Formula  Symmetry  System  Theory  Cell volume per atom [Å³/atom]  experiment
Sr3Ca2SnS6  C2/m  -  DFT (r2SCAN)  25.7  -
CaMgPb2  P4/mmm  -  DFT (r2SCAN)  27.4  -
RuRhSb2  P2_1/c  -  DFT (r2SCAN)  18.5  -
BeSO4  I-4  +1% biaxial strain in the (001) plane  DFT-PBEsol  12.0  unstrained BeSO4 (I-4): volume 11.59 Å³/atom (diffraction)
Ni2CuAl  Fm-3m  -  DFT (r2SCAN)  11.3  -
CaBe2As2  P-3m1  -  DFT-PBEsol  17.3  -
TaMoN2  P-6m2  -  DFT (r2SCAN)  10.4  -
Ge3As2Te3  R3m  -  DFT (r2SCAN)  26.8  -
rocksalt strontium monoxide  -  -  WC  16.8  volume 17.18 Å³/atom (diffraction)
NiCoS4  P2_1/c  -  DFT (r2SCAN)  14.8  -
LuYBi2  R-3m  -  r2SCAN+rVV10  30.2  -
TlAs  R-3m  -  DFT (r2SCAN)  26.8  -
K3Bi5O12  Pm  -  DFT (r2SCAN)  15.3  -
SmCoGe2  Cmcm  -  DFT (r2SCAN)  18.0  -
B20 cobalt monosilicide  P2_13  pressurized to 4.5 GPa  GFN1-xTB (tight binding)  11.2  -
LaFe2AsN  Cmcm  -  DFT (r2SCAN)  15.5  -